Simulation summary

Q: What does DFT (r2SCAN) give for the 119Sn Mössbauer spectrum of HfTcCoSn [F-43m, no. 216]?
A: The chemical isomer shift of tin relative to SnO2 or CaSnO3 is 1.20 mm/s, the electric quadrupole splitting at the tin nucleus is 0.00 mm/s, the EFG Vzz (Sn) is -0.054 ×10²¹ V/m² and the Sn quadrupolar asymmetry parameter ηQ is 0.00.

Task: estimate the DFT (r2SCAN) result for Sc2VPd9 [P4/mmm].
Answer: DOS(EF) 0.43 per eV per atom

Task: estimate the DFT (r2SCAN) result for Y2Ir2ZnAl [Ibam, no. 72].
Answer: ρλ along the worst axis 28.2 ×10⁻¹⁶ Ω m²

Q: What does DFT (r2SCAN) give for Mg3(BO3)F3 [P63/m] (at 600 K)?
A: The κ_lat is 6.3 W/(m K), the κ_lat without phonon-isotope scattering is 6.4 W/(m K), the lattice thermal conductivity κL for 100 nm grains is 5.4 W/(m K), the phononic thermal diffusivity is 1.8 mm²/s, the isochoric volumetric heat capacity is 3.56 MJ/(m³ K) and the anharmonic phonon line width in % of frequency (heat-capacity-weighted average) is 2.4.

Q: What does r2SCAN+rVV10 with HSE06 band edges give for a native Te interstitial (Te_i) in BiTeI [P2_1/m, no. 11] (remark: further charges may be stable)?
A: The ε(+/0) − Ev is 0.65 eV, the Ec − ε(+/0) is 1.08 eV, the ε(0/2-) − Ev is 1.64 eV and the Ec − ε(0/2-) is 0.08 eV.

Task: estimate the DFT (r2SCAN) result for VIrSi [P-6m2, no. 187].
Answer: B0 212 GPa

Q: What does r2SCAN+rVV10 give for C28H34N4O4 [P-1, no. 2]?
A: The hull distance is 190 meV per atom, the cohesion energy is 4.80 eV per atom and the crystal density is 1.35 g/cm^3.

Q: What does DFT (r2SCAN) give for Sr5Ge4 [C2/m, no. 12]?
A: The formation enthalpy is -0.7 eV per atom.

Task: estimate the r2SCAN with HSE06 band edges result for a N-on-O substitution (N_O) in K2Si2O5 [Cc, no. 9] (site 4a at 0.18 0.17 0.32) (remark: further charges may be stable).
Answer: zero-phonon transition energy for electron capture by the q = 0 defect 3.73 eV, lattice relaxation energy for electron capture by the 0 charge state 1.27 eV, mean phonon energy ħω for electron capture at q = 0 82 meV, lower bound to the Huang-Rhys S factor for electron capture at a centre in charge state 0 15.4, classical barrier for electron capture by multiphonon emission at a center of charge 0 1.19 eV and vertical emission energy for radiative electron capture by the 0 state 2.46 eV

Q: What does vdW-DF-cx give for YTiTaO6 [P-31c, no. 163]?
A: The average volume per atom is 12 Å³ per atom.

Q: What does r2SCAN+rVV10 give for Ag2ReCl6 [R-3]?
A: The magnitude of the Re spin magnetic moment with spin-orbit coupling is 1.73 μB.

Task: estimate the DFT (r2SCAN) result for GaAl2N3 [P4/nmm, no. 129] (at 5 GPa).
Answer: calculated electronic band gap 3.1 eV
When GaAl2N3 (alloy, P63mc) is measured, the band gap is 4.87 eV (film, optical transmittance and reflectance).

Task: estimate the r2SCAN+U+rVV10 result for PbMoBr6 [C2/m, no. 12].
Answer: average Pb Bader charge 1.24 e, average Mo Bader charge 1.56 e and average Br Bader charge -0.47 e

Task: estimate the hybrid DFT (HSE06) result for NaInP2O7 [P2_1/c, no. 14].
Answer: calculated min. direct gap 5.94 eV and calculated band-gap energy (incl. SOC) 5.94 eV

Task: estimate the DFT (r2SCAN) result for CeCoIn5 [P4/mmm, no. 123].
Answer: reflectivity for light of wavelength 450 nm 57 %, reflectivity for light of wavelength 550 nm 60 %, reflectivity for light of wavelength 633 nm 60 % and reflectivity for light of wavelength 650 nm 60 %

Task: estimate the DFT (r2SCAN) result for La2AgZn [P4/mmm, no. 123].
Answer: modulus of rigidity 20.9 GPa, E 55.2 GPa, Poisson's ratio ν 0.32, crystal density 6.92 g/cm^3, hydrostatic bulk modulus 49.7 GPa and universal elastic anisotropy (AU) 1.0